Simulation summary

Ca<sub>3</sub>PdIn<sub>3</sub>Si<sub>2</sub> (space group P-62m) by r²SCAN → ΔE<sub>hull</sub> 63 meV per atom, cohesive energy per atom 3.60 eV/atom, density of states at the Fermi level 0.26 per eV per atom, bare Sommerfeld coefficient 5.58 mJ/(mol K²), ρ 5.13 g/cm^3
Pd<sub>6</sub>In<sub>2</sub>H (space group Fm-3m) by r²SCAN → ΔE<sub>hull</sub> 10 meV per atom, cohesive energy per atom 4.00 eV/atom, density of states at the Fermi level 0.41 per eV per atom, bare Sommerfeld coefficient 8.73 mJ/(mol K²), ρ 11.11 g/cm^3
Mg<sub>2</sub>SnS<sub>3</sub> (space group P-3m1) by GGA-PBEsol → heat capacity at room temperature under constant pressure 143.34 J/(mol K), entropy at 298.15 K 189.42 J/(mol K), direction-averaged n(0) 2.920
VWB<sub>2</sub> (space group Amm2) by PBEsol+DMFT → electronic specific heat coefficient C<sub>el</sub>/T 5.008 mJ/(mol K²)
La3Mg3Pd2In (space group P-62m) by r²SCAN → ΔE<sub>hull</sub> 53 meV per atom, cohesive energy per atom 3.63 eV/atom, density of states at the Fermi level 0.56 per eV per atom, bare Sommerfeld coefficient 11.88 mJ/(mol K²), ρ 5.98 g/cm^3
Rb<sub>3</sub>SbSe<sub>4</sub> (space group Pnma) by r2SCAN+rVV10, harmonic → band-edge frequency ratio f<sub>upper</sub>/f<sub>lower</sub> of the first phononic bandgap calculated with r2SCAN (1 if no gap exists) 1.67, zero-point energy (r2SCAN) 18.9 meV per atom, phonon entropy at 298 K calculated with r2SCAN 386.4 J/(mol K)
ordered Ta<sub>2</sub>W<sub>0.5</sub>Mo<sub>0.5</sub> (space group P4/mmm) by r²SCAN → ΔE<sub>hull</sub> 3 meV per atom, cohesive energy per atom 7.69 eV/atom, density of states at the Fermi level 0.90 per eV per atom, bare Sommerfeld coefficient 6.36 mJ/(mol K²), ρ 16.17 g/cm^3, ΔE<sub>f</sub> with SOC -0.121 eV/atom
amorphous Zr-doped HfO<sub>2</sub> (22 cation % Zr) by r2SCAN+rVV10 (remark: a learned potential made the glass) → vibrational entropy at room temperature 2.39 k_B per atom, ZPE 67.8 meV per atom
palladium ditelluride (PdTe<sub>2</sub>) (space group P-3m1) by PBEsol+DMFT → electronic specific heat coefficient C<sub>el</sub>/T 3.723 mJ/(mol K²); vs measured: Sommerfeld coefficient = 6 mJ/(mol K²) (from 0.4 to 3 K, from the normal state's heat capacity, on a single crystal)
niobium monosulfide (NbS) (space group I4<sub>1</sub>md) by r²SCAN → ΔE<sub>hull</sub> 71 meV per atom, cohesive energy per atom 5.77 eV/atom, density of states at the Fermi level 0.52 per eV per atom, bare Sommerfeld coefficient 2.48 mJ/(mol K²), ρ 6.64 g/cm^3
CaCo<sub>2</sub>Si<sub>2</sub> (space group I4/mmm) by r2SCAN, quasi-harmonic to first order, at constant pressure, with the electrons' part, if any → r2SCAN-calculated heat capacity Cp at room temperature 110.5 J/(mol K)
CaRhZnGa2 (space group I-4m2) by r²SCAN → ΔE<sub>hull</sub> 75 meV per atom, cohesive energy per atom 3.47 eV/atom, density of states at the Fermi level 0.50 per eV per atom, bare Sommerfeld coefficient 5.90 mJ/(mol K²), ρ 6.33 g/cm^3
CuIn3P2Se2 (space group P-4m2) by GGA-PBEsol → lowest optical phonon frequency at Γ (imaginary shown as negative) 44.90 cm^-1, average linear CTE at room temperature 6.015 ppm/°C, thermodynamic Grüneisen parameter γ<sub>th</sub> at room temperature 0.741, heat capacity at room temperature under constant pressure 186.80 J/(mol K), entropy at 298.15 K 287.76 J/(mol K)
orthorhombic erbium manganite (ErMnO3) by r2SCAN+U → S<sub>vib</sub>(50 K) 6.5 J/(mol K), S<sub>vib</sub>(100 K) 24.5 J/(mol K), S<sub>vib</sub>(200 K) 64.5 J/(mol K), S<sub>vib</sub>(298 K) 99.5 J/(mol K), S<sub>vib</sub>(600 K) 175.5 J/(mol K), S<sub>vib</sub>(1000 K) 236.5 J/(mol K)
Sc<sub>5</sub>PdAl<sub>4</sub> (space group P4/mmm) by r²SCAN → ΔE<sub>hull</sub> 19 meV per atom, cohesive energy per atom 4.42 eV/atom, density of states at the Fermi level 0.38 per eV per atom, bare Sommerfeld coefficient 9.0 mJ/(mol K²), ρ 3.85 g/cm^3
Ni<sub>2</sub>Ir<sub>2</sub>S<sub>5</sub> (space group I-4) by PET-OMat, harmonic, at constant volume, on a structure that the potential relaxed and DFT didn't → harmonic phonon heat capacity at 298 K calculated with a machine-learned potential 198.9 J/(mol K)
NbCoB (space group P21/m) by r²SCAN → ΔE<sub>hull</sub> 30 meV per atom, cohesive energy per atom 6.32 eV/atom, density of states at the Fermi level 0.41 per eV per atom, bare Sommerfeld coefficient 2.91 mJ/(mol K²), ρ 8.24 g/cm^3
ordered CoGa<sub>0.8</sub>Al<sub>0.2</sub> (101) surface (space group P4/mmm), film thickness 5.6 Å by PBEsol+DMFT → electronic specific heat coefficient C<sub>el</sub>/T 11.222 mJ/(mol K²)
Li-exchanged natrolite (Li<sub>2</sub>Al<sub>2</sub>Si<sub>3</sub>O<sub>10</sub>·2H<sub>2</sub>O) by r²SCAN → S<sub>vib</sub>(50 K) 21 J/(mol K), S<sub>vib</sub>(100 K) 83 J/(mol K), S<sub>vib</sub>(200 K) 218 J/(mol K), S<sub>vib</sub>(298 K) 338 J/(mol K), S<sub>vib</sub>(600 K) 623 J/(mol K), S<sub>vib</sub>(1000 K) 874 J/(mol K)
Sc3Mg2Pd3 (space group Immm) by r²SCAN → ΔE<sub>hull</sub> 36 meV per atom, cohesive energy per atom 4.13 eV/atom, density of states at the Fermi level 0.52 per eV per atom, bare Sommerfeld coefficient 9.92 mJ/(mol K²), ρ 5.51 g/cm^3
silver indium sulfide (AgInS<sub>2</sub>) (space group P3m1) by r²SCAN → entropy at 298.15 K 155.76 J/(mol K)
Sr<sub>8</sub>NiFe<sub>6</sub>RhO<sub>24</sub> (space group Pm-3m) by r2SCAN, quasi-harmonic to first order, at constant pressure, with the electrons' part, if any → r2SCAN-calculated heat capacity Cp at room temperature 864 J/(mol K)
orthorhombic yttrium tungstate (Y2W3O12) by r²SCAN → heat capacity C<sub>v</sub> at 50 K 92 J/(mol K), heat capacity C<sub>v</sub> at 100 K 177 J/(mol K), heat capacity C<sub>v</sub> at 200 K 272 J/(mol K), heat capacity C<sub>v</sub> at 298 K 320 J/(mol K), heat capacity C<sub>v</sub> at 600 K 384 J/(mol K), heat capacity C<sub>v</sub> at 1000 K 408 J/(mol K)
amorphous molybdenum-boron (60 at.% Mo and 40 at.% B) by r²SCAN (remark: a learned potential made the glass) → density of states at the Fermi level 0.48 per eV per atom, γ<sub>bare</sub> 1.3 ×10⁻⁴ k_B/K per atom